First-principles data

Crystal & Space group & Case & Method & Remark & Formation energy [eV/atom] & lab value \\
\hline
A15 niobium-germanium & - & - & PBEsol & - & -0.34 & - \\
monoclinic tungsten trioxide & P2$_{1}$/c, No. 14 & - & r2SCAN & doubtful: it includes the strain energy of another functional's geometry & -2.31 & formation enthalpy -201.45 kcal/mol (298 K, yellow form) \\
SrHg2Sn2 & I4/mmm & - & OFR2 & - & -0.33 & - \\
Rb$_{3}$AlO$_{3}$ & C2/m, No. 12 & - & r2SCAN & - & -2.12 & - \\
Ca$_{2}$FePbO$_{6}$ & I4/m, No. 87 & - & r2SCAN & not the ground state; doubtful & -2.02 & - \\
ZrTiN$_{2}$ & I4$_{1}$/amd, No. 141 & - & r2SCAN & - & -1.87 & - \\
Ca$_{2}$Pt$_{3}$Au$_{3}$Al$_{4}$ & Cmmm, No. 65 & - & HSE06 & - & -0.84 & - \\
ScUSe3 & Cmcm & - & r2SCAN & - & -1.85 & - \\
Sn$_{2}$Sb$_{2}$Se$_{5}$ & P$\bar{3}$m1, No. 164 & - & r2SCAN+rVV10 & - & -0.34 & Sn2Sb2Se5 (phase not stated): formation enthalpy -0.3899 eV/atom (298 K, EMF) \\
LaFe$_{2}$AmO$_{6}$ & Pmn2$_{1}$, No. 31 & - & r2SCAN+U & - & -2.69 & - \\
BiCrBPTe$_{6}$ & P2$_{1}$, No. 4 & - & r2SCAN+rVV10 & - & -0.14 & - \\
Sr$_{2}$TiSiO$_{6}$ & P4/mmm, No. 123 & - & r2SCAN & - & -3.22 & - \\
tsumoite (bismuth monotelluride) & - & - & r2SCAN+D4 & - & -0.23 & formation enthalpy -34 kJ/mol, or -0.1762 eV/atom (298 K, EMF of concentration cells) \\
YLu & P$\bar{6}$m2, No. 187 & 3 + 3 superlattice & r2SCAN & - & 0.01 & - \\
thio-LISICON Li$_{4}$GeS$_{4}$ & - & - & BEEF-vdW & - & -1.12 & - \\
CoPt6Ni5 & Immm & - & N12 & doubtful: it includes the strain energy of another functional's geometry & -0.10 & - \\
SrCaPd2Al6 & Amm2 & - & LDA & doubtful: it includes the strain energy of another functional's geometry & -0.56 & - \\
Li$_{2}$U$_{3}$O$_{7}$(PO$_{4}$)$_{2}$ & I4$_{1}$/amd, No. 141 & - & r2SCAN & - & -2.94 & - \\
monoclinic NaLaAl4Si4 & No. 12 & - & r2SCAN & - & -0.27 & - \\
MnInGaO$_{4}$ & Imma, No. 74 & - & r2SCAN+U & - & -2.01 & - \\
CsHf$_{12}$B$_{27}$ & P$\bar{3}$m1, No. 164 & - & r2SCAN & - & -0.90 & - \\
CsYTe$_{3}$O$_{8}$ & R$\bar{3}$, No. 148 & - & PBE+D3 & - & -1.74 & - \\
Mo$_{3}$CrRh$_{11}$Pt & Amm2, No. 38 & - & r2SCAN & - & -0.23 & - \\
Ti4CrMoNi2 & P4/mmm & - & SevenNet-l3i5 (machine-learned potential) & - & -0.33 & - \\